Calculated properties

CH5NTeZn in Pbca, No. 61; r2SCAN+rVV10; hole density of states mass 3.3 m_e; effective density of valence states at 300 K 1.5e+20 per cm³; distance to the next valence band 0.00 eV
Hf3MnRu2 in P4/mmm; r2SCAN; resistivity times mean free path along worst axis 76.7 ×10⁻¹⁶ Ω m²
Al2PSe in P-3m1, No. 164, (0001) surface plane; r2SCAN+rVV10; surface ionization energy 5.05 eV
LaRu4Sb12 in Im-3, No. 204; B3LYP; isotropic shear modulus 51.2 GPa; isotropic Young's modulus 130 GPa; isotropic Poisson's ratio 0.267; elastic constant C11 189 GPa; elastic constant C12 44.5 GPa; elastic constant C13 44.5 GPa [expt.: C11 = 167.6 GPa (single crystal, 77 K, ultrasound)]
Mo2Rh5Pt2 in C2/m, No. 12; r2SCAN; interband ε2 (3 eV) 24; interband ε2 (5 eV) 6.6
SnS in P4/nmm, (001) surface, 5.7 Å film; HSE06; calculated band gap 1.85 eV [expt.: bulk SnS (orthorhombic, Pnma): band gap = 1.09 eV (300 K, direct)]
CaIrSi2 in Cmcm, No. 63; r2SCAN; plasma frequency 5.28 eV; rms Fermi velocity 7.05 ×10⁵ m/s; resistivity times mean free path 13.0 ×10⁻¹⁶ Ω m²; lowest plasma frequency 3.78 eV; highest plasma frequency 6.46 eV; resistivity times mean free path along best axis 8.59 ×10⁻¹⁶ Ω m²
anatase hafnia; PBE0; calculated band gap 6.89 eV [expt.: HfO2 (amorphous): band gap = 5.7 eV (electron energy loss spectroscopy)]
Ag2CdSiSeS3 in Cm, No. 8, hole transport; r2SCAN with spin–orbit coupling (remark: The undoped crystal's own electrons and holes change the coefficient by 10 μV/K or more up to 10¹⁸ per cm³ at 900 K, and the second set's often at heavier doping and lower temperature too. Those values hang on the gap, and on giving electrons and holes the same relaxation time. r2SCAN usually makes a gap too narrow. HSE06 gives these bands a gap of 1.85 eV); highest power factor over relaxation time (300 K) 10 ×10¹⁰ W/(m K² s); highest power factor over relaxation time (600 K) 23 ×10¹⁰ W/(m K² s); highest power factor over relaxation time (900 K) 34 ×10¹⁰ W/(m K² s)
InGa3P3As in R3m, No. 160, -0.5% isotropic strain within the (0001) plane; PBEsol; volume 21.8 Å³ per atom
3R-silver nickelate in R-3m, No. 166; r2SCAN+U; energy above hull 0.0 meV/atom; density 7.18 g/cm³
CaTiO3 (calcium titanate) in R-3, No. 148; PBEsol; volume 11.9 Å³ per atom [expt.: CaTiO3 (Pnma): volume = 11.17 Å³/atom (diffraction)]